Compound & Space group & Theory & Remark & V/N [Å3/atom] & observed \\
\hline
marcasite-type OsP2 & Pnnm & DFT-r2SCAN & - & 15 & volume 14.45 Å³/atom (120 K, diffraction) \\
SrPdF6 & #225 & r²SCAN+SOC & - & 20 & - \\
LuTiGa & #129 & DFT-r2SCAN & - & 20 & - \\
Na2MnUN4 & P2/m & DFT-r2SCAN & - & 12 & - \\
ScCsSe2O8 & #164 & DFT-HSE06 & - & 19 & - \\
Sc2MgRh5Si2 & P4/mbm & DFT-r2SCAN & - & 15 & - \\
Hf3Al4C6 & #166 & DFT-r2SCAN & - & 12 & - \\
HgIn4As4Se & #160 & PET-OMat-S+D3(BJ) (machine-learned potential) & - & 29 & - \\
CaTaN2 & #166 & DFT-r2SCAN & - & 12 & - \\
Fe7Ga & #139 & DFT-r2SCAN & - & 12 & - \\
TaNb2W & #10 & DFT-r2SCAN & - & 17 & - \\
CsCdSb & P63/mmc & PBEsol+D3(BJ) & - & 37 & - \\
In5N2PAs2 & #160 & DFT-PBEsol & - & 22 & - \\
C7H3F2As & #11 & PET-MAD-S 1.6+D3(BJ) (machine-learned potential) & doubtful: it relaxed to a cell whose proportions differ from the given one's by over 8% & 13 & - \\
AuIn & Pm-3m & DFT-PBEsol & - & 20 & - \\
RbPd(SO4)2 & C2/m & DFT-r2SCAN & - & 15 & - \\